First-principles data

amorphous B0.28C0.65H0.07 (1.862 g/cm3)
functional: r2SCAN+rVV10
remark: a learned potential made the glass; this method failed its lab check; its conductivities tend to be low
κAF at 300 K: 1.51 W/(m·K)
300 K thermal diffusivity: 0.863 mm²/s

PbOsF7 (#2)
functional: DFT-HSE06
theoretical bandgap energy: 3.53 eV

MgMn6GaGe5 (#8)
functional: DFT-r2SCAN
slope of ln(magnetic moment) vs. ln(volume): 1.36
hydrostatic bulk modulus: 73.7 GPa

K3CeBr7 (#8)
functional: r2SCAN+rVV10
valence-band hole effective mass at an angle of 5° to the reciprocal axis c*: 0.86 m₀
mh* along b: 5.7 m₀

FrAgS (#63)
functional: r2SCAN+rVV10
formation energy from the elements: -0.76 eV atom⁻¹

Ca2Ni3CuSn4 (#115)
functional: DFT-r2SCAN
number of electrons in occupied 3d states per Ni atom: 9.0
mean energy of the filled nickel 3d states measured from the Fermi level: -1.75 eV
number of electrons in occupied 3d states per Cu atom: 9.8
mean energy of the filled copper 3d states measured from the Fermi level: -3.33 eV
number of electrons in occupied 5s states per Sn atom: 1.5
mean energy of the filled tin 5s states measured from the Fermi level: -7.69 eV

rock-salt NdS (100) on top of tetragonal Ba3TiS5 (001)
functional: r2SCAN+rVV10
minimum distance across the interface d_min: 2.71 angstrom
interface dipole potential: 0.54 eV

La5Ru2Ag (#140)
functional: DFT-r2SCAN
ruthenium electric field gradient (Vzz): -3.28 ×10²¹ V/m²
(Vxx − Vyy)/Vzz at the Ru site: 0.40
Ru quadrupolar coupling constant CQ (absolute value): 36.5 MHz
maximum ruthenium nuclear quadrupole resonance (NQR) frequency: 10.6 MHz
silver electric field gradient (Vzz): -4.79 ×10²¹ V/m²
(Vxx − Vyy)/Vzz at the Ag site: 0.00

Sr3Ga2NbO9 (P-3m1)
functional: DFT-r2SCAN
elastic shear modulus: 88.9 GPa
E-modulus: 227 GPa
lateral contraction ratio ν: 0.28
mass per unit volume: 5.81 g/cm^3
hydrostatic bulk modulus: 171 GPa
AU: 0.00

Cs4PdAs2S8 (#2)
functional: r2SCAN+rVV10
arsenic electric field gradient (Vzz): 6.15 ×10²¹ V/m²
(Vxx − Vyy)/Vzz at the As site: 0.87
As quadrupolar coupling constant CQ (absolute value): 46.2 MHz
maximum arsenic nuclear quadrupole resonance (NQR) frequency: 25.9 MHz

FePd14Au (#38)
functional: DFT-r2SCAN
unsigned on-site spin magnetic moment (Fe, w/ SOC): 3.60 μ_B
total spin moment (SOC included): 7.89 μB per formula unit

Co3Al2Si3O12 (#230)
functional: PBE+U
lattice parameter a: 11.585 angstrom
measured: a = 11.459 Å (diffraction)

CuAu-ordered InAlAs2, at a temperature of 600 K
functional: r2SCAN+rVV10
upper cut-off frequency enclosing 50% of the integrated spectral thermal conductivity κ(ω): 48 1/cm
upper cut-off frequency enclosing 90% of the integrated spectral thermal conductivity κ(ω): 108 1/cm

Ca2MgPt2 (C2/c)
functional: DFT-r2SCAN
calcium electric field gradient (Vzz): 2.84 ×10²¹ V/m²
(Vxx − Vyy)/Vzz at the Ca site: 0.72
Ca quadrupolar coupling constant CQ (absolute value): 2.80 MHz
maximum calcium nuclear quadrupole resonance (NQR) frequency: 0.568 MHz
magnesium electric field gradient (Vzz): -2.66 ×10²¹ V/m²
(Vxx − Vyy)/Vzz at the Mg site: 0.33

HfFe (#63)
functional: DFT-r2SCAN
volume: 16.8 Å3/atom

MgPd2Cu(111) slab (#225), top layer a half layer of Pd, then Cu and, on the other side, top layer a half layer of Pd, then Mg
functional: DFT-r2SCAN
mean surface energy γ: 1.72 J/m^2
mean tensile surface stress averaged over in-plane directions: 1.1 N/m